Calculated properties

WSeS in P-6m2, hexagonal by GW (G0W0@r2SCAN) -> calculated minimum direct band gap 1.30 eV, QP renormalization factor Z<sub>VBM</sub> 0.76, QP weight at the CBM 0.76, bandgap calculated with spin–orbit coupling (SOC) 1.05 eV, calculated lowest direct bandgap including spin-orbit interaction 1.05 eV; vs measured: WSeS (P3m1): optical gap 1.9 eV (film, 1 layer, 0 K, photoluminescence); WSeS (alloy, P63/mmc): optical gap 1.77 eV (1 layer, micro-photoluminescence peak)
hcp Co, migration of the In<sub>Co</sub>–v<sub>Co</sub> pair by r²SCAN (remark: In r2SCAN this host's supercell distorts by itself, as its close-packed layers shift by about 0.02 Å into pairs, which gains about 0.3 eV) -> migration barrier for 3D diffusion 1.07 eV, activation energy for diffusion 2.38 eV
CsUF<sub>6</sub> in R-3, rhombohedral by LDA+U -> magnetization M 0.12 μB/atom
ordered Hf<sub>0.5</sub>Zr<sub>0.5</sub>Te<sub>0.5</sub>Se<sub>0.5</sub> in Pm, monoclinic, 2/2 SL by GGA-PBEsol -> average DOS within approximately ±0.4 eV of the Fermi level 0.396 states/eV per atom
NaBiVCl<sub>6</sub> in P-31c, trigonal by r2SCAN+U+rVV10 -> magnetization M 0.33 μB/atom
M-type LuTaO<sub>4</sub>, P incorporated on the O sublattice (PO) (3-fold site), substituted fraction x = 1/16 by GGA-PBEsol -> ΔE<sub>sub</sub> 7.60 eV
Sr<sub>4</sub>MnRuO<sub>8</sub> in P4/mmm, tetragonal by HSE -> maximum absolute local magnetic moment on Mn (atomic-sphere integration) 2.88 μB, maximum absolute local magnetic moment on Ru (atomic-sphere integration) 1.18 μB, maximum absolute local magnetic moment on O (atomic-sphere integration) 0.20 μB
InGa3Sb4 in P-43m by GW (G0W0@HSE06) -> calculated band gap E<sub>g</sub> 0.65 eV; vs measured: Ga0.75In0.25Sb (alloy, F-43m): band gap 0.5 eV (polycrystal, 300 K, electrical and optical)
HfCoRhGa in F-43m, cubic by r²SCAN -> formation energy -0.70 eV atom⁻¹
P63/mmc Dy(0001) on Im-3m W(110) by r2SCAN+rVV10 -> ideal work of separation 3.66 J/m², shortest distance across the interface 2.82 Å, contact potential difference Φ(Dy) − Φ(W) -1.63 eV
Au(111) on a TiO<sub>2</sub>(101) (rutile type) substrate by r2SCAN+rVV10 -> vertical distance across the interface 2.36 Å
BaWN3 in P1 by r²SCAN -> electron effective mass along a direction 8° from [1−10] 0.83 m0, electron effective mass along a direction 23° from [110] 1.1 m0, effective electron mass at 9° to the c direction 2.6 m0
Ba<sub>2</sub>Pd<sub>6</sub>ZnP in R-3m, rhombohedral by r²SCAN -> interband imaginary permittivity ε″ at 3 eV 9.9, interband imaginary permittivity ε″ at 5 eV 5.2
wurtzite CuH, biaxial ε<sub>∥</sub> = -1.2%, (0001) plane by GGA-PBEsol -> average electron effective mass 0.46 m0
Ni2PdSn in Ama2, at 4 GPa by GGA-PBEsol -> V/N 13.4 Å^3/atom
Na<sub>3</sub>RuO<sub>4</sub> in C2/m, monoclinic by r²SCAN -> rms displacement of O along the a axis at 298 K 0.083 Å, rms displacement of O along the b axis at 298 K 0.080 Å, √⟨u_c²⟩ of O at 298 K 0.083 Å
SrTiGeO5 in P21/c by perturbation theory (r2SCAN) -> clamped-ion permittivity ε<sub>∞</sub> used for AMSET transport calculations 4.2
Cs<sub>2</sub>Cu<sub>2</sub>HfSe<sub>4</sub> in C222, orthorhombic by r2SCAN with spin–orbit coupling -> valence-band spin splitting 33 meV, conduction-electron spin splitting 0.00 meV, conduction-band spin-splitting coefficient α 0.10 eV Å
FeNi<sub>4</sub>Cu in Pmmm, orthorhombic by r²SCAN -> spectral reflectance R(λ) at 450 nm 63 %, spectral reflectance R(λ) at 550 nm 66 %, spectral reflectance R(λ) at 633 nm 66 %, spectral reflectance R(λ) at 650 nm 66 %
Y<sub>2</sub>RhIrAl<sub>4</sub> in Amm2, orthorhombic by r²SCAN -> ρ × λ (worst axis) 17.6 ×10⁻¹⁶ Ω m²
C<sub>4</sub>H<sub>8</sub>BrNO<sub>2</sub> in P2<sub>1</sub>2<sub>1</sub>2<sub>1</sub>, orthorhombic by r2SCAN+rVV10 -> E<sub>hull</sub> 165 meV per atom, atomisation energy per atom 4.30 eV atom⁻¹, ρ<sub>calc</sub> 1.95 g/cm³
Cd<sub>4</sub>BeTe<sub>5</sub> in I-4, tetragonal by r2SCAN+rVV10 -> ρ<sub>calc</sub> 5.75 g/cm³, E<sub>hull</sub> (compound itself excluded from the hull) 11 meV per atom, atomisation energy per atom 2.67 eV atom⁻¹
CeReB<sub>4</sub> in Pbam, orthorhombic by r²SCAN -> incompressibility 241 GPa
La<sub>2</sub>Rh<sub>2</sub>AuSi<sub>3</sub> in Amm2, orthorhombic by r²SCAN -> elastic constant C<sub>44</sub> 66.0 GPa, elastic constant C<sub>55</sub> 74.7 GPa, elastic constant C<sub>66</sub> 89.8 GPa
BaB4O7 in Pnma by an estimate of Ce³⁺'s light (r2SCAN+U ΔSCF and a learned potential's force constants, scaled to measurement) -> estimated Ce³⁺ 5d→4f emission energy 3.97 eV
ordered ZnSnS<sub>1.5</sub>Se<sub>0.5</sub> in Cm, monoclinic by r²SCAN -> hole effective mass (harmonic mean over directions) 1.151 m0
MoO<sub>2</sub>(100) [P4<sub>2</sub>/mnm]/ZnS(10-10) [P6<sub>3</sub>mc] [4H polytype] junction by r2SCAN+rVV10 (remark: this method failed a lab check: work of separation) -> ideal work of separation 0.49 J/m²
Sr2NbN3 in C2/c, electrons by HSE06 with spin–orbit coupling -> Seebeck coefficient S at T = 900 K and doping concentration 1e+18 cm⁻³ -789 μV/K, Seebeck coefficient S at T = 900 K and doping concentration 1e+19 cm⁻³ -591 μV/K, Seebeck coefficient S at T = 900 K and doping concentration 1e+20 cm⁻³ -392 μV/K, Seebeck coefficient S at T = 900 K and doping concentration 1e+21 cm⁻³ -194 μV/K
Ca<sub>4</sub>Ag<sub>3</sub>Ge in R-3m, rhombohedral, at 4.5 GPa by MS0 -> average DOS within approximately ±0.2 eV of the Fermi level 0.399 states/eV per atom
ScSnF<sub>7</sub> in P2<sub>1</sub>, monoclinic by r²SCAN (remark: signs depend on the cell's orientation) -> Pockels tensor component r<sub>12</sub> -0.52 pm/V, Pockels tensor component r<sub>22</sub> -0.48 pm/V, Pockels tensor component r<sub>32</sub> -0.40 pm/V, Pockels tensor component r<sub>61</sub> 0.19 pm/V, Pockels tensor component r<sub>52</sub> 0.15 pm/V, Pockels tensor component r<sub>43</sub> 0.14 pm/V
La<sub>2</sub>MgNi<sub>3</sub>Ga<sub>4</sub> in P-4m2, tetragonal by r²SCAN (remark: metallic, and in good metals electrons carry most of the heat) -> Pugh's ratio B/G 3.01, v<sub>l</sub> 4.38 km/s, transverse sound velocity 2.10 km/s, average sound velocity 2.36 km/s, T<sub>D</sub> 265 K, minimum phonon thermal conductivity 0.68 W/m·K
wurtz-stannite Cu<sub>2</sub>ZnSiS<sub>4</sub> by AMSET without the carriers' screening of phonons (r2SCAN's bands fitted to HSE06's, with spin-orbit coupling) -> hole mobility at 600 K (AMSET) 11 cm²/Vs, maximum p-type power factor at 600 K from AMSET 8.7 μW/(cm K²), S (AMSET, p = 10¹⁹ cm⁻³, T = 600 K) 420 μV/K, maximum p-type thermoelectric figure of merit at 600 K (assumed κ<sub>L</sub>) 0.33, AMSET hole mobility along the second-best axis at 600 K 7 cm²/Vs, Fröhlich scattering rate for holes in the pristine material at 600 K 130.2 per ps